Computed values

## VFe4AlSi2 (space group R-3m)
r²SCAN results
frequency of the highest polar LO mode: 455 1/cm

## orthorhombic CdHf$_{2}$TeO$_{8}$ (space group Cmmm, No. 65)
r²SCAN results
calculated lowest direct energy gap with spin–orbit effects: 3.01 eV

## YSi on Si(001), with segregated Sb
r2SCAN with HSE06 band edges results
remark: this method failed its lab check
Schottky barrier Φ$_{n}$: 0.36 eV
Schottky barrier Φ$_{p}$: 0.76 eV

## triclinic Ag$_{2}$VO$_{2}$(AsO$_{4}$) (space group P$\bar{1}$, No. 2), F$_{\mathrm{O}}$ defect, atomic position 2i: 0.17, 1.0, 0.26
HSE results
(0/+) CTL above the VBM: 1.83 eV
donor ionization energy (0/+): 1.08 eV
acceptor ionization energy (−/0): 2.20 eV
(−/0) CTL below the CBM: 0.71 eV

## rhombohedral Ga$_{3}$B$_{2}$P$_{3}$Sb$_{2}$ (space group R3m, No. 160), biaxially strained by +1% in the (0001) plane, cell otherwise fixed
PET-OMAD-S (machine-learned potential) results
lowest zone-center optical phonon frequency (negative if imaginary): 36.84 1/cm

## CoSb2O3Br2, Pb substituting for Sb in a sheet, 12.5% Pb
PBEsol+U results
remark: not the ground state; doubtful
work function φ: 5.88 eV

## LiGdNiGe (space group F-43m)
r²SCAN results
cell volume per atom: 15.7 Å³ per atom

## monoclinic Sn$_{6}$As$_{2}$Te$_{3}$Se (space group C2/m, No. 12)
r2SCAN+rVV10 results
D(E$_{F}$): 0.43 per eV per atom

## orthorhombic DySI (space group Pmmn, No. 59)
r2SCAN+rVV10 shifted to the HSE06 gap results
remark: 4f levels left out
E$_{onset}$ (direct absorption, α = 1/μm): 3.77 eV
calculated offset of the absorption onset above the band gap: 0.30 eV
E$_{onset}$ (direct absorption, α = 10/μm): 3.97 eV
589 nm absorption coefficient due to k-conserving transitions: 0.00 per μm
ideal solar cell efficiency η (thickness L = 0.5 μm, direct absorption): 0.4 %

## orthorhombic Zr$_{2}$I$_{3}$Br (space group Pmn2$_{1}$, No. 31)
r2SCAN+rVV10 results
E$_{exf}$: 15.2 meV/Å²
exfoliation energy E$_{exf}$: 63 meV atom⁻¹
vacuum potential jump across the isolated layer: 0.14 eV

## tetragonal VCr$_{5}$Ge$_{2}$ (space group P$\bar{4}$m2, No. 115)
r²SCAN results
intraband plasma frequency: 4.26 eV
√⟨v_F²⟩: 3.50 ×10⁵ m/s
smallest intraband plasma frequency: 3.68 eV
plasma frequency along the direction where it is highest: 4.53 eV

## orthorhombic Sc$_{5}$Co$_{2}$In$_{4}$ (space group Pbam, No. 55)
r²SCAN results
⟨V$_{Bader}$⟩(Sc): 12.3 Å^3
⟨V$_{Bader}$⟩(Co): 20.7 Å^3
⟨V$_{Bader}$⟩(In): 28.5 Å^3

## tetragonal Sc$_{3}$HgGa$_{2}$ (space group P4/mmm, No. 123)
optB88-vdW results
D(E) averaged from about 0.2 eV below to about 0.2 eV above E$_{F}$: 0.653 states/eV per atom

## Sr4Hf3SnO12 (space group P-1), Sr vacancy, site 2i at 0.5 0.03 0.25, in the growth that favours it most
r2SCAN with HSE06 band edges results
remark: further charges may be stable
defect formation energy ΔH$_{D}$,q (q = +3, E$_{F}$ = E$_{V}$): 3.10 eV
defect formation energy ΔH$_{D}$,q (q = +2, E$_{F}$ = E$_{V}$): 3.19 eV
defect formation energy ΔH$_{D}$,q (q = 0, E$_{F}$ = E$_{V}$): 4.65 eV
defect formation energy ΔH$_{D}$,q (q = -1, E$_{F}$ = E$_{V}$): 4.83 eV
defect formation energy ΔH$_{D}$,q (q = -2, E$_{F}$ = E$_{V}$): 6.02 eV

## cubic Pu$_{3}$F$_{8}$ (space group Pm$\bar{3}$m, No. 221)
r2SCAN+U results
calculated energy gap E$_{g}$ in the insulating spin channel: 7.44 eV

## hexagonal Ti$_{3}$V$_{2}$Ge$_{3}$ (space group P6$_{3}$/mcm, No. 193)
GGA-PBEsol results
magnetization M: 0.00 μB/atom

## rhombohedral Ba$_{3}$Sr$_{3}$PuO$_{8}$ (space group R$\bar{3}$m, No. 166)
r²SCAN results
calculated bandgap energy: 1.08 eV

## monoclinic Sr$_{4}$Bi$_{2}$O (space group P2$_{1}$/m, No. 11), n-type carriers
HSE06 with spin–orbit coupling results
absolute Seebeck coefficient S(T = 600 K) at doping level N = 1e+18 cm⁻³: -153 uV/K
absolute Seebeck coefficient S(T = 600 K) at doping level N = 1e+19 cm⁻³: -119 uV/K
absolute Seebeck coefficient S(T = 600 K) at doping level N = 1e+20 cm⁻³: -59 uV/K

## orthorhombic Co$_{2}$Ge (space group Pnma, No. 62)
r²SCAN results
nearest-neighbour bond length d(Co–Ge): 2.33 Å

## hexagonal FePt$_{3}$O$_{8}$ (space group P6$_{3}$mc, No. 186), 600 K
r²SCAN results
wavenumber below which vibrational modes carry 50% of the heat current: 56 1/cm
wavenumber below which vibrational modes carry 90% of the heat current: 141 1/cm

## MgRh6P4 (space group P-6m2)
r²SCAN results
maximum phonon energy: 54 meV

## orthorhombic Ba$_{2}$Si$_{5}$N$_{8}$ (space group Pmn2$_{1}$, No. 31)
an estimate of Ce³⁺'s light (PBEsol ΔSCF and a learned potential's force constants, scaled to measurement) results
estimated E$_{em}$ (Ce³⁺, 5d→4f): 2.73 eV

## celestine (SrSO4) (space group Pnma), (001) surface, ending in O over O and Sr, from the bulk band edges
r²SCAN results
surface ionization energy: 7.81 eV

## Mn3Pt4Al (space group I4/mmm)
r²SCAN results
compression modulus: 185 GPa

## wurtzite ZnO, Zn vacancy (V$_{\mathrm{Zn}}$) diffusion, 2- charge state
r²SCAN results
remark: not checked against measurements
activation energy for one nearest-neighbor hop (3.21 Å): 0.97 eV

## monoclinic Ag$_{2}$NiO$_{2}$ (space group C2/m, No. 12), (11$\bar{2}$) slab
the study of adsorption in BEEF-vdW (on RPBE's structures) results
σ$_{BEEF}$-vdW(ΔE$_{ads}$(O)): 0.35 eV
BEEF-vdW uncertainty in the adsorption energy of OOH: 0.64 eV
BEEF-vdW ensemble spread of the difference between the O* and OOH* binding energies: 0.47 eV

## SbSO (space group I4/mmm)
SOGGA results
cell volume per atom: 16.8 Å³ per atom

## cubic perovskite BaNbO$_{3}$ (space group Pm$\bar{3}$m, No. 221), Y$_{\mathrm{Ba}}$ defect, on 1 of 8 sublattice sites
r2SCAN+D3(BJ)-ATM+SOC results
remark: doubtful: it includes the strain energy of another functional's geometry
substitution energy E$_{sub}$: 1.76 eV

## rhombohedral Na$_{2}$AgTlF$_{6}$ (space group R3, No. 146)
HSE06+BSE results
binding energy E$_{bind}$ of the lowest momentum-direct exciton: 1.148 eV

## orthorhombic SrLa$_{4}$As$_{5}$ (space group Immm, No. 71)
r2SCAN+rVV10 results
⟨V$_{Bader}$⟩(Sr): 19.6 Å^3
⟨V$_{Bader}$⟩(La): 23.2 Å^3
⟨V$_{Bader}$⟩(As): 37.0 Å^3

## La3BiO4Br4 (space group Pmm2)
r2SCAN+rVV10 results
band gap pressure coefficient: 9.7 meV/GPa
calculated slope of E$_{g}$ versus the natural logarithm of volume: -0.40 eV
calculated dE_g^dir/d ln V: -0.22 eV
bulk modulus: 41.0 GPa

## triclinic Sr$_{3}$Al$_{3}$N$_{5}$ (space group P$\bar{1}$, No. 2)
r²SCAN results
elastic constant C$_{24}$: 3.1 GPa
elastic constant C$_{25}$: 0.0 GPa
elastic constant C$_{26}$: 22.7 GPa
elastic constant C$_{34}$: 7.6 GPa
elastic constant C$_{35}$: -28.1 GPa
elastic constant C$_{36}$: -2.3 GPa